DFT results

Q: What does r²SCAN+rVV10 give for C₂₀H₁₈I₄N₄O₂ (space group P1̄, No. 2)?
A: The 45 component of the elastic stiffness tensor in Voigt notation is 2.4 GPa, the 46 component of the elastic stiffness tensor in Voigt notation is 0.4 GPa and the 56 component of the elastic stiffness tensor in Voigt notation is 1.1 GPa.

Task: estimate the DFT-r2SCAN result for YNi3P2 (space group C2/m).
Answer: 11 component of the elastic stiffness tensor in Voigt notation 302 GPa, 12 component of the elastic stiffness tensor in Voigt notation 107 GPa, 13 component of the elastic stiffness tensor in Voigt notation 117 GPa, 22 component of the elastic stiffness tensor in Voigt notation 286 GPa, 23 component of the elastic stiffness tensor in Voigt notation 126 GPa and 33 component of the elastic stiffness tensor in Voigt notation 250 GPa

Q: What does r²SCAN+rVV10 give for AgVP₂S₆ (space group P2/c, No. 13)?
A: The 11 component of the elastic stiffness tensor in Voigt notation is 30.4 GPa, the 12 component of the elastic stiffness tensor in Voigt notation is 16.6 GPa, the 13 component of the elastic stiffness tensor in Voigt notation is 11.9 GPa, the 22 component of the elastic stiffness tensor in Voigt notation is 85.6 GPa, the 23 component of the elastic stiffness tensor in Voigt notation is 35.8 GPa and the 33 component of the elastic stiffness tensor in Voigt notation is 90.1 GPa.

Q: What does DFT-r2SCAN give for Y₄GaPSe₂ (space group P2/m, No. 10)?
A: The 44 component of the elastic stiffness tensor in Voigt notation is 63.1 GPa, the 55 component of the elastic stiffness tensor in Voigt notation is 59.8 GPa, the 66 component of the elastic stiffness tensor in Voigt notation is 46.9 GPa, the 15 component of the elastic stiffness tensor in Voigt notation is -14.4 GPa, the 25 component of the elastic stiffness tensor in Voigt notation is 21.4 GPa and the 35 component of the elastic stiffness tensor in Voigt notation is 1.0 GPa.

Q: What does DFT-r2SCAN give for MgNbPd4 (space group C2/m)?
A: The 11 component of the elastic stiffness tensor in Voigt notation is 278 GPa, the 12 component of the elastic stiffness tensor in Voigt notation is 93.7 GPa, the 13 component of the elastic stiffness tensor in Voigt notation is 122 GPa, the 22 component of the elastic stiffness tensor in Voigt notation is 246 GPa, the 23 component of the elastic stiffness tensor in Voigt notation is 125 GPa and the 33 component of the elastic stiffness tensor in Voigt notation is 246 GPa.

Q: What does DFT-r2SCAN give for Sr₅Zn₄ (space group C2/m, No. 12)?
A: The 46 component of the elastic stiffness tensor in Voigt notation is 2.8 GPa.

Task: estimate the DFT-r2SCAN result for Ba2Ho(BO3)2Cl (space group P21/m).
Answer: 46 component of the elastic stiffness tensor in Voigt notation -18.6 GPa

Q: What does DFT-r2SCAN give for Y₂Fe₂Sn₂C (space group C2/m, No. 12)?
A: The 11 component of the elastic stiffness tensor in Voigt notation is 173 GPa, the 12 component of the elastic stiffness tensor in Voigt notation is 58.1 GPa, the 13 component of the elastic stiffness tensor in Voigt notation is 46.2 GPa, the 22 component of the elastic stiffness tensor in Voigt notation is 113 GPa, the 23 component of the elastic stiffness tensor in Voigt notation is 89.7 GPa and the 33 component of the elastic stiffness tensor in Voigt notation is 145 GPa.

Task: estimate the DFT-r2SCAN result for Cu2ZrSn2S5 (space group C2/m).
Answer: 46 component of the elastic stiffness tensor in Voigt notation 12.8 GPa

Task: estimate the DFT-r2SCAN result for Ag₂Au₂Zn₃ (space group C2/m, No. 12).
Answer: 11 component of the elastic stiffness tensor in Voigt notation 146 GPa, 12 component of the elastic stiffness tensor in Voigt notation 109 GPa, 13 component of the elastic stiffness tensor in Voigt notation 85.0 GPa, 22 component of the elastic stiffness tensor in Voigt notation 140 GPa, 23 component of the elastic stiffness tensor in Voigt notation 106 GPa and 33 component of the elastic stiffness tensor in Voigt notation 134 GPa

Task: estimate the r²SCAN+rVV10 result for C₁₈H₂₆CuN₄O₈S₂ (space group P1̄, No. 2).
Answer: 45 component of the elastic stiffness tensor in Voigt notation 1.9 GPa, 46 component of the elastic stiffness tensor in Voigt notation 1.1 GPa and 56 component of the elastic stiffness tensor in Voigt notation -0.7 GPa

Task: estimate the DFT-r2SCAN result for Ti3CTe (space group Cmcm).
Answer: 11 component of the elastic stiffness tensor in Voigt notation 230 GPa, 12 component of the elastic stiffness tensor in Voigt notation 85.6 GPa, 13 component of the elastic stiffness tensor in Voigt notation 94.3 GPa, 22 component of the elastic stiffness tensor in Voigt notation 158 GPa, 23 component of the elastic stiffness tensor in Voigt notation 109 GPa and 33 component of the elastic stiffness tensor in Voigt notation 295 GPa

Task: estimate the DFT-r2SCAN result for CaNiCu₁₁ (space group C2/m, No. 12).
Answer: 11 component of the elastic stiffness tensor in Voigt notation 213 GPa, 12 component of the elastic stiffness tensor in Voigt notation 92.5 GPa, 13 component of the elastic stiffness tensor in Voigt notation 91.3 GPa, 22 component of the elastic stiffness tensor in Voigt notation 180 GPa, 23 component of the elastic stiffness tensor in Voigt notation 112 GPa and 33 component of the elastic stiffness tensor in Voigt notation 173 GPa

Q: What does r²SCAN+rVV10 and r²SCAN give for KPrGeSe₄ (space group P2₁, No. 4)?
A: The 44 component of the elastic stiffness tensor in Voigt notation is 9.8 GPa, the 55 component of the elastic stiffness tensor in Voigt notation is 13.7 GPa, the 66 component of the elastic stiffness tensor in Voigt notation is 13.5 GPa, the 15 component of the elastic stiffness tensor in Voigt notation is -8.3 GPa, the 25 component of the elastic stiffness tensor in Voigt notation is 0.7 GPa and the 35 component of the elastic stiffness tensor in Voigt notation is 2.0 GPa.

Q: What does DFT-r2SCAN give for Cu3Ag2Au2 (space group C2/m)?
A: The 11 component of the elastic stiffness tensor in Voigt notation is 192 GPa, the 12 component of the elastic stiffness tensor in Voigt notation is 124 GPa, the 13 component of the elastic stiffness tensor in Voigt notation is 105 GPa, the 22 component of the elastic stiffness tensor in Voigt notation is 164 GPa, the 23 component of the elastic stiffness tensor in Voigt notation is 131 GPa and the 33 component of the elastic stiffness tensor in Voigt notation is 150 GPa.

Q: What does DFT-r2SCAN give for Ti₃In₂Ga (space group Cmmm, No. 65)?
A: The 11 component of the elastic stiffness tensor in Voigt notation is 162 GPa, the 12 component of the elastic stiffness tensor in Voigt notation is 82.6 GPa, the 13 component of the elastic stiffness tensor in Voigt notation is 71.9 GPa, the 22 component of the elastic stiffness tensor in Voigt notation is 163 GPa, the 23 component of the elastic stiffness tensor in Voigt notation is 67.5 GPa and the 33 component of the elastic stiffness tensor in Voigt notation is 139 GPa.

Q: What does DFT-r2SCAN give for Sr2Pt2Si (space group C2/c)?
A: The 11 component of the elastic stiffness tensor in Voigt notation is 123 GPa, the 12 component of the elastic stiffness tensor in Voigt notation is 51.1 GPa, the 13 component of the elastic stiffness tensor in Voigt notation is 55.1 GPa, the 22 component of the elastic stiffness tensor in Voigt notation is 101 GPa, the 23 component of the elastic stiffness tensor in Voigt notation is 48.5 GPa and the 33 component of the elastic stiffness tensor in Voigt notation is 133 GPa.

Q: What does DFT-r2SCAN give for Gd5Lu3O12 (space group I212121)?
A: The 11 component of the elastic stiffness tensor in Voigt notation is 218 GPa, the 12 component of the elastic stiffness tensor in Voigt notation is 112 GPa, the 13 component of the elastic stiffness tensor in Voigt notation is 112 GPa, the 22 component of the elastic stiffness tensor in Voigt notation is 220 GPa, the 23 component of the elastic stiffness tensor in Voigt notation is 112 GPa and the 33 component of the elastic stiffness tensor in Voigt notation is 221 GPa.

Q: What does r²SCAN+rVV10 give for As₂S₅ (arsenic pentasulfide) (space group C2/c, No. 15)?
A: The 46 component of the elastic stiffness tensor in Voigt notation is 2.2 GPa.

Task: estimate the r²SCAN+U and HSE06 result for MnHfTiO₆ (space group P4₂nm, No. 102).
Answer: 11 component of the elastic stiffness tensor in Voigt notation 298 GPa, 12 component of the elastic stiffness tensor in Voigt notation 203 GPa, 13 component of the elastic stiffness tensor in Voigt notation 155 GPa, 33 component of the elastic stiffness tensor in Voigt notation 477 GPa, 44 component of the elastic stiffness tensor in Voigt notation 120 GPa and 66 component of the elastic stiffness tensor in Voigt notation 226 GPa

Task: estimate the DFT-r2SCAN result for CaNiIn5 (space group P4/mmm).
Answer: 11 component of the elastic stiffness tensor in Voigt notation 107 GPa, 12 component of the elastic stiffness tensor in Voigt notation 34.2 GPa, 13 component of the elastic stiffness tensor in Voigt notation 36.0 GPa, 33 component of the elastic stiffness tensor in Voigt notation 97.6 GPa, 44 component of the elastic stiffness tensor in Voigt notation 20.0 GPa and 66 component of the elastic stiffness tensor in Voigt notation 34.8 GPa

Task: estimate the r²SCAN+rVV10 result for In2Te3 (space group I41md).
Answer: 11 component of the elastic stiffness tensor in Voigt notation 38.0 GPa, 12 component of the elastic stiffness tensor in Voigt notation 9.8 GPa, 13 component of the elastic stiffness tensor in Voigt notation 5.7 GPa, 33 component of the elastic stiffness tensor in Voigt notation 23.3 GPa, 44 component of the elastic stiffness tensor in Voigt notation 10.3 GPa and 66 component of the elastic stiffness tensor in Voigt notation 1.6 GPa

Task: estimate the DFT-r2SCAN result for VWSi₄ (space group C2/m, No. 12).
Answer: 11 component of the elastic stiffness tensor in Voigt notation 515 GPa, 12 component of the elastic stiffness tensor in Voigt notation 106 GPa, 13 component of the elastic stiffness tensor in Voigt notation 64.5 GPa, 22 component of the elastic stiffness tensor in Voigt notation 337 GPa, 23 component of the elastic stiffness tensor in Voigt notation 157 GPa and 33 component of the elastic stiffness tensor in Voigt notation 389 GPa

In experiments on Ca2MgSi2O7 (P-421m), the C11 is 175 GPa (295 K, piezoelectric resonance), the C13 is 66 GPa (295 K, piezoelectric resonance), the C33 is 151 GPa (295 K, piezoelectric resonance), the C44 is 30 GPa (295 K, piezoelectric resonance) and the C66 is 54 GPa (295 K, piezoelectric resonance).
Q: What does DFT-r2SCAN give for melilite-type dicalcium magnesium disilicate?
A: The 11 component of the elastic stiffness tensor in Voigt notation is 158 GPa, the 12 component of the elastic stiffness tensor in Voigt notation is 89.2 GPa, the 13 component of the elastic stiffness tensor in Voigt notation is 54.5 GPa, the 33 component of the elastic stiffness tensor in Voigt notation is 164 GPa, the 44 component of the elastic stiffness tensor in Voigt notation is 28.5 GPa and the 66 component of the elastic stiffness tensor in Voigt notation is 63.5 GPa.